DFT results

When orthorhombic Pd5La2Sb3 (Cmc2_1) is calculated with r²SCAN, the energy above hull (E_hull) is 53 meV per atom, the cohesive energy is 4.49 eV/atom, the DOS at EF is 0.40 per eV per atom, the band-structure Sommerfeld coefficient γ_band is 9.5 mJ/(mol K²), the theoretical density is 8.99 g cm⁻³ and the formation energy with SOC is -0.886 eV/atom.
When monoclinic Y2O4 (C2/m) is calculated with a learned potential, harmonic, on a structure that the potential relaxed and DFT didn't, the first phononic band gap edge ratio from a machine-learned interatomic potential (upper/lower, 1 when there is no gap) is 1.42, the vibrational zero-point energy calculated with a machine learning force field is 65.9 meV per atom and the MLIP vibrational entropy S_vib at 298 K is 109.8 J/(mol K).
We ran PBEsol+DMFT on trigonal NbTa5C3 (P3m1) and found that its γel is 4.635 mJ/(mol K²).
When β-PdBi2 is calculated with PBEsol+DMFT, the γel is 3.006 mJ/(mol K²). As measured, PdBi2 (I4/mmm) has a Sommerfeld coefficient of 7.38 mJ/(mol K²) (at a low temperature, by relaxation calorimetry, on a single crystal).
When BaPr2MnS5 (I4/mcm) is calculated with r²SCAN, the S_vib at 50 K is 39.6 J/(mol K), the S_vib at 100 K is 116.1 J/(mol K), the S_vib at 200 K is 235.8 J/(mol K), the S_vib at 298 K is 316.8 J/(mol K), the S_vib at 600 K is 468.0 J/(mol K) and the S_vib at 1000 K is 581.4 J/(mol K).
We ran PBEsol+DMFT on orthorhombic PtCo3Fe4B4 (Amm2) and found that its γel is 160.6 mJ/(mol K²).
We ran r²SCAN on rhombohedral AlCr2C (R3m) and found that its heat capacity at 50 K and constant volume is 4.8 J/(mol K), its heat capacity at 100 K and constant volume is 27.2 J/(mol K), its heat capacity at 200 K and constant volume is 60.8 J/(mol K), its heat capacity at 298 K and constant volume is 77.2 J/(mol K), its heat capacity at 600 K and constant volume is 92.8 J/(mol K) and its heat capacity at 1000 K and constant volume is 97.2 J/(mol K). Experimentally, AlCr2C (P63/mmc) has a heat capacity of 84 J/(mol K) (ceramic, 298 K).
When Li2CrVO4 (C2/m) is calculated with r2SCAN+U, the S_vib at 50 K is 2.4 J/(mol K), the S_vib at 100 K is 16.0 J/(mol K), the S_vib at 200 K is 67.2 J/(mol K), the S_vib at 298 K is 119.2 J/(mol K), the S_vib at 600 K is 237.6 J/(mol K) and the S_vib at 1000 K is 335.2 J/(mol K).
We ran r²SCAN on Li2Mg2RhPdZn2 (P-4m2) and found that its energy above hull (E_hull) is 6 meV per atom, its cohesive energy is 2.82 eV/atom, its DOS at EF is 0.34 per eV per atom, its band-structure Sommerfeld coefficient γ_band is 6.32 mJ/(mol K²) and its theoretical density is 5.69 g cm⁻³.
When orthorhombic PtRu3Ti4 (Pmmm) is calculated with r²SCAN, the energy above hull (E_hull) is 67 meV per atom, the cohesive energy is 6.23 eV/atom, the DOS at EF is 0.81 per eV per atom, the band-structure Sommerfeld coefficient γ_band is 15.28 mJ/(mol K²), the theoretical density is 9.74 g cm⁻³ and the formation energy with SOC is -0.812 eV/atom.
We ran r2SCAN+U+rVV10 on monoclinic NiCuI4 (C2) and found that its energy above hull (E_hull) is 133 meV per atom, its DOS at EF is 0.75 per eV per atom, its band-structure Sommerfeld coefficient γ_band is 10.62 mJ/(mol K²), its theoretical density is 5.34 g cm⁻³ and its formation energy with SOC is -0.143 eV/atom.
We ran r²SCAN on cubic PtMn4Ta (F-43m) and found that its energy above hull (E_hull) is 220 meV per atom, its cohesive energy is 4.57 eV/atom, its DOS at EF is 0.84 per eV per atom, its band-structure Sommerfeld coefficient γ_band is 11.94 mJ/(mol K²), its theoretical density is 12.04 g cm⁻³ and its formation energy with SOC is -0.144 eV/atom.
When Hf2Ag3Au (P4mm) is calculated with r²SCAN, the energy above hull (E_hull) is 84 meV per atom, the cohesive energy is 4.28 eV/atom, the DOS at EF is 0.31 per eV per atom, the band-structure Sommerfeld coefficient γ_band is 4.38 mJ/(mol K²), the theoretical density is 13.21 g cm⁻³ and the formation energy with SOC is -0.164 eV/atom.
When monoclinic AlInPd3 (P2_1/m) is calculated with r²SCAN, the energy above hull (E_hull) is 102 meV per atom, the cohesive energy is 4.29 eV/atom, the DOS at EF is 0.30 per eV per atom, the band-structure Sommerfeld coefficient γ_band is 3.60 mJ/(mol K²) and the theoretical density is 9.33 g cm⁻³.
When Ca2MgCu (Cmcm) is calculated with r²SCAN, the energy above hull (E_hull) is 73 meV per atom, the cohesive energy is 2.48 eV/atom, the DOS at EF is 0.72 per eV per atom, the band-structure Sommerfeld coefficient γ_band is 6.76 mJ/(mol K²) and the theoretical density is 2.58 g cm⁻³.
We ran r²SCAN on amorphous Co44Fe36P20 (remark: a learned potential made the glass) and found that its phonon entropy at 300 K is 3.39 k_B per atom and its vibrational zero-point energy is 40.3 meV per atom.
We ran r²SCAN on monoclinic Ag3PtSr2 (Cm) and found that its energy above hull (E_hull) is 37 meV per atom, its cohesive energy is 3.40 eV/atom, its DOS at EF is 0.32 per eV per atom, its band-structure Sommerfeld coefficient γ_band is 4.50 mJ/(mol K²), its theoretical density is 7.90 g cm⁻³ and its formation energy with SOC is -0.406 eV/atom.
When cubic WV2Ta3C (Fd-3m) is calculated with r2SCAN, quasi-harmonic to first order, at constant pressure, with the electrons' part, if any, the constant-pressure heat capacity Cp at 300 K computed with the r2SCAN functional is 157.5 J/(mol K).
We ran r²SCAN on rhombohedral V2Ca2BaO8 (R-3) and found that its heat capacity at 50 K and constant volume is 46 J/(mol K), its heat capacity at 100 K and constant volume is 117 J/(mol K), its heat capacity at 200 K and constant volume is 203 J/(mol K), its heat capacity at 298 K and constant volume is 247 J/(mol K), its heat capacity at 600 K and constant volume is 298 J/(mol K) and its heat capacity at 1000 K and constant volume is 313 J/(mol K).
When monoclinic Rb8O5 (C2/m) is calculated with r2SCAN+rVV10, the energy above hull (E_hull) is 123 meV per atom, the cohesive energy is 2.63 eV/atom, the DOS at EF is 0.63 per eV per atom, the band-structure Sommerfeld coefficient γ_band is 19.1 mJ/(mol K²) and the theoretical density is 3.49 g cm⁻³.
We ran r²SCAN on Ca5Zn4 (P21/c) and found that its energy above hull (E_hull) is 26 meV per atom, its cohesive energy is 2.01 eV/atom, its DOS at EF is 0.85 per eV per atom, its band-structure Sommerfeld coefficient γ_band is 18.09 mJ/(mol K²) and its theoretical density is 3.05 g cm⁻³.
When CuGa2 with 3 of 7 Cu atoms replaced by Zn is calculated with r²SCAN, the volume change vs. the unreacted elements is -6.31 %, the ΔHf is -0.0135 eV/atom and the E_hull (compound itself excluded from the hull) is 0.039 eV/atom.
We ran r2SCAN+rVV10 on monoclinic Au2BaGeSe2S2 (C2) and found that its S_vib at 50 K is 68.0 J/(mol K), its S_vib at 100 K is 144.8 J/(mol K), its S_vib at 200 K is 253.6 J/(mol K), its S_vib at 298 K is 325.6 J/(mol K), its S_vib at 600 K is 460.8 J/(mol K) and its S_vib at 1000 K is 561.6 J/(mol K).
We ran PBEsol+DMFT on tetragonal WVO4 (I4_1md) and found that its γel is 9.966 mJ/(mol K²).
We ran PBEsol+DMFT on B2 AlRu (-1% (110) biaxial strain) and found that its γel is 4.452 mJ/(mol K²).
We ran r²SCAN on cubic GaMn5Se8 (F-43m) and found that its S_vib at 50 K is 66 J/(mol K), its S_vib at 100 K is 193 J/(mol K), its S_vib at 200 K is 391 J/(mol K), its S_vib at 298 K is 519 J/(mol K), its S_vib at 600 K is 759 J/(mol K) and its S_vib at 1000 K is 935 J/(mol K).
When monoclinic Pd8SiP2 (C2/m) is calculated with r²SCAN, the energy above hull (E_hull) is 42 meV per atom, the cohesive energy is 4.54 eV/atom, the DOS at EF is 0.35 per eV per atom, the band-structure Sommerfeld coefficient γ_band is 9.1 mJ/(mol K²) and the theoretical density is 9.88 g cm⁻³.
We ran r²SCAN on monoclinic La2C2Cl (C2/c) and found that its energy above hull (E_hull) is 0.0 meV per atom, its cohesive energy is 6.03 eV/atom, its DOS at EF is 0.25 per eV per atom, its band-structure Sommerfeld coefficient γ_band is 2.90 mJ/(mol K²) and its theoretical density is 5.31 g cm⁻³.
When orthorhombic CuBaGe2 (Cmcm) is calculated with r²SCAN, the energy above hull (E_hull) is 53 meV per atom, the cohesive energy is 3.84 eV/atom, the DOS at EF is 0.42 per eV per atom, the band-structure Sommerfeld coefficient γ_band is 4.00 mJ/(mol K²) and the theoretical density is 6.33 g cm⁻³.
We ran r²SCAN on Zr3GeO (Cmcm) and found that its energy above hull (E_hull) is 27 meV per atom, its cohesive energy is 6.38 eV/atom, its DOS at EF is 0.35 per eV per atom, its band-structure Sommerfeld coefficient γ_band is 4.15 mJ/(mol K²) and its theoretical density is 7.17 g cm⁻³.
We ran r2SCAN+U+rVV10 on rhombohedral PtMn3O8 (R-3m) and found that its S_vib at 50 K is 10 J/(mol K), its S_vib at 100 K is 35 J/(mol K), its S_vib at 200 K is 101 J/(mol K), its S_vib at 298 K is 172 J/(mol K), its S_vib at 600 K is 342 J/(mol K) and its S_vib at 1000 K is 486 J/(mol K).
We ran r²SCAN on trigonal Mg5CaP4 (P-3m1) and found that its heat capacity at 50 K and constant volume is 35 J/(mol K), its heat capacity at 100 K and constant volume is 113 J/(mol K), its heat capacity at 200 K and constant volume is 195 J/(mol K), its heat capacity at 298 K and constant volume is 222 J/(mol K), its heat capacity at 600 K and constant volume is 242 J/(mol K) and its heat capacity at 1000 K and constant volume is 247 J/(mol K).